Calculated properties

When Ba2Y2O5 (C2/m) is calculated with HSE06, the calculated smallest direct band-gap energy Eg,dir is 4.52 eV and the calculated energy gap including spin-orbit interaction is 4.35 eV.
We ran r2SCAN+U on LiTi3O6 (Cm) and found that its formation energy relative to the convex hull is 5 meV/atom and its mass density is 3.92 g/cm^3.
When Sr2Cu2ZnO2S2(103) surface (I4/mmm, no. 139) (top layer ZnO, then Sr, from the bulk band edges) is calculated with HSE06, the surface ionisation energy is 4.3 eV.
When glassy Si0.78Zr0.22O0.348N1.101 is calculated with r2SCAN+rVV10 (remark: a learned potential made the glass; this method failed its lab check; its conductivities tend to be low), the harmonic (Allen-Feldman) thermal conductivity at 600 K is 1.32 W/m·K.
We ran HSE06 on TlCaRhF6 (Imma, no. 74) and found that its calculated E_gap is 3.5 eV.
We ran r2SCAN on TaNi4B2 (Cmmm) and found that its net magnetization is 0.10 T and its P(EF) is -22 %.
We ran r2SCAN+SOC on KBaB5O9 (P21/c, no. 14) and found that its spin splitting ΔEVB is 0.00 meV, its k-linear spin-splitting coefficient of the valence band is 0.00 eV Å, its energy separation of the spin-split conduction bands is 0.00 meV and its linear spin-splitting coefficient of the conduction band is 0.00 eV Å.
When the V_{Ge}^0 defect in Sc2GeTe4 (C2/m, no. 12) (μ_Ge at the Ge-rich limit) is calculated with r2SCAN+rVV10, the unrelaxed defect formation energy is 0.35 eV and the net moment change is 0.0 μB.
We ran r2SCAN on TaV2Ni6Cd3 (Cmmm, no. 65) and found that its DOS within ~0.4 eV of EF is 0.798 states/eV per atom.
When body-centered cubic V ((111) plane strained biaxially by +2%) is calculated with MEAM (force field), the average volume per atom is 14 Å³/atom. Experimentally, unstrained V (Im-3m) has a volume of 13.85 Å³/atom (300 K, diffraction).
When CaTiSeO6 (P-31c, no. 163) is calculated with r2SCAN, the formation energy relative to the convex hull is 113 meV/atom, the cohesive energy is 5.13 eV atom⁻¹ and the mass density is 4.05 g/cm^3.
When CaBe4CN2 (R-3m) is calculated with r2SCAN, the magnetic moment is 0.0 μB per atom.